Simulation summary

DD-r2SCANH run on Sr2HfSnO6 (Fm-3m), at 10 GPa finished: calculated smallest direct gap = 7.532 eV
evGW@r2SCAN run on KTlO (C2/m), +1.6% axial strain in the [100] direction finished: calculated smallest direct gap = 3.091 eV
HSE run on ZnGa2Se4 (zinc gallium selenide) (Fd-3m), -1.5% axial strain in the [110] direction finished: calculated smallest direct gap = 1.531 eV, energy relative to the unstrained cell = 1.336 meV/atom, uniaxial stress, positive in tension = -1.252 GPa [observed: unstrained ZnGa2Se4 (defective stannite, I-42m): band gap = 2.32 eV (single crystal, 298 K, optical absorption)]
HSE run on RbKZnSn (P21/m), (001)-plane biaxial strain: +2.4% (remark: doubtful: the k-points may have missed a band edge, or a crossing of bands) finished: calculated smallest direct gap = 0.986 eV
HISS run on C12H10Se2 (P21/c) finished: calculated smallest direct gap = 3.305 eV
PBEsol+D3(BJ) run on GaAl5N6 (P3m1), -3% axial strain in the [0001] direction finished: calculated smallest direct gap = 3.525 eV
HSE run on K2MgZnSTe2 (Cm) finished: calculated smallest direct gap = 3.037 eV
DFT-LDA run on NaHS (I4/m) finished: calculated smallest direct gap = 2.791 eV
HSE run on CsYCdSe3 (Cmcm) finished: calculated smallest direct gap = 3.098 eV [observed: optical gap = 2.54 eV (for light along the 11.1 Å axis, at an unstated temperature, by optical absorption, on a single crystal)]
HSE run on Ag4Fe2Sn2Se7S (Pm), at a pressure of 2 GPa finished: calculated smallest direct gap = 1.216 eV, largest spin moment on one atom = 3.487 μB
HSE run on Cs3BP2 (C2/c), (110) surface, 6.6 Å film finished: calculated smallest direct gap = 1.593 eV
GW (G₀W₀@HSE06) run on B-Ta2O5 (C2/c) finished: calculated smallest direct gap = 5.257 eV [observed: Ta2O5 (Amm2): band gap = 4.0 eV (powder, diffuse reflectance)]